Calculated properties

compound	symmetry	system	observed	theory	bulk elastic modulus [GPa]
half-Heusler HfNiSi	-	-	-	PET-OMat-S (machine-learned potential)	160
Be₂CO₄	No. 122	-	-	PBE	217
A15 Zr3Sn	Pm-3n	-	-	PBEsol	112
monoclinic zirconium(IV) oxide	No. 14	P = 3 GPa	ZrO2 (P21/c): bulk modulus = 159 GPa (powder, 298 K, synchrotron X-ray diffraction under hydrostatic pressure)	PET-OMAD-S (machine-learned potential)	162
HfVMoC₂	No. 160	-	-	PET-OMat-S (machine-learned potential)	220
ZrTeI	No. 216	-	-	r2SCAN+rVV10	35
Na5Zr2F13	C2/m	-	-	r²SCAN	51
LiPdAl₂	No. 225	-	-	PBEsol	114
β-copper monoiodide	No. 186	-	CuI (F-43m): bulk modulus = 36.6 GPa (powder, high-pressure neutron diffraction)	PET-OMAD-S (machine-learned potential)	49
B2 PdBe	Pm-3m	-	-	PBE	176
Li3HoBr6	C2/m	-	-	r2SCAN+rVV10	21
ScInN₂	No. 160	-	-	PET-MAD-S 1.6 (machine-learned potential)	135
InBNSb	No. 160	-	-	PBEsol	96
B₂NP	No. 156	-	-	PBEsol	223
CdAlSbTe	No. 160	-	-	r2SCAN+rVV10	49
CoPd₂Ni₃	No. 5	-	-	MACE-MPA-0 (machine-learned potential)	184